Simulation summary

Experiment gives I (Cmce) a band gap of 1.3 eV. We ran HSE06 on I (space group Cmcm, orthorhombic) and found that its computed band gap is 1.6 eV.
We ran HSE06 on CsSn$_{2}$Se$_{5}$ (space group C2, monoclinic) and found that its computed band gap is 2.2 eV.
In experiments on UAs (Fm-3m), the band gap is 0 eV (a metal, no gap). We ran PBE on CsCl-type UAs and found that its computed band gap is 0.0 eV.
When NaMnAs (space group P4/nmm, tetragonal) is calculated with HSE06, the computed band gap is 1.6 eV.
We ran HSE06 on Hf2TiSiO8 (space group I-4m2) and found that its computed band gap is 5.5 eV.
When hexagonal Li3P (space group P63/mmc) (+1.5% biaxial strain in the (11-20) plane) is calculated with PBE, the computed band gap is 0.7 eV.
When a nanosheet of WSe$_{2}$ (on the lattice of WS2) is calculated with PBE0@PBE, the computed band gap is 2.6 eV.
Measurements on BeSe (F-43m) find a band gap of 4.3 eV (adamantine, 300 K). When B3 BeSe is calculated with B3LYP, the computed band gap is 4.1 eV.
We ran PBEsol on C14 SrMg$_{2}$ (on the lattice of BaMg2) and found that its computed band gap is 0.0 eV.
When AgNO3·H2O (space group C2) is calculated with r²SCAN, the computed band gap is 2.3 eV.
We ran HSE06 on AuCl (space group Cmme) and found that its computed band gap is 2.7 eV.
When BaSb$_{2}$O$_{6}$ (space group P$\bar{3}$1m, trigonal) is calculated with PBE, the computed band gap is 2.9 eV.
We ran HSE06 on Tl2Ti2O7 (space group C2) and found that its computed band gap is 3.3 eV.
When YScSi2O7 (space group C2) (+3.6% biaxial strain in the (001) plane) is calculated with HSE03, the computed band gap is 5.9 eV.
We ran HSE06 on MgAgAs-type ScAuSn and found that its computed band gap is 0.6 eV.
When kiddcreekite (Cu$_{6}$SnWS$_{8}$) is calculated with r²SCAN, the computed band gap is 0.8 eV.
We ran r2SCAN+rVV10 on Mg3TeSeS (space group P6_3mc, no. 186) and found that its computed band gap is 1.3 eV.
When unstrained SiC (4H polytype, P63mc) is measured, the band gap is 3.26 eV. When 4H-SiC (space group P6$_{3}$mc, hexagonal) (+2% biaxial strain in the (11-20) plane, other dimensions held) is calculated with PBE0@PBE, the computed band gap is 3.6 eV.
When Li$_{3}$Mn$_{2}$SnAs (space group Imma, orthorhombic) is calculated with r²SCAN, the computed band gap is 0.4 eV.
When BaAlGeH (space group P3m1, trigonal) is calculated with G0W0 with spin-orbit coupling, the computed band gap is 1.3 eV.
Measurements on unstrained BeTe (zinc blende, F-43m) find a band gap of 2.8 eV (300 K, indirect, optical reflection). We ran SCAN on BeTe (space group F$\bar{4}$3m, cubic) (+3.6% biaxial strain in the (110) plane, other dimensions held) and found that its computed band gap is 2.2 eV.
When WBPS$_{2}$ (space group P$\bar{3}$m1, trigonal) is calculated with r2SCAN+rVV10, the computed band gap is 0.6 eV.
When NaCaAs (space group Pnma, orthorhombic) is calculated with r2SCAN+rVV10, the computed band gap is 1.8 eV.
We ran HSEsol on InAl$_{2}$P$_{3}$ (space group Cmc2$_{1}$, orthorhombic) and found that its computed band gap is 2.5 eV.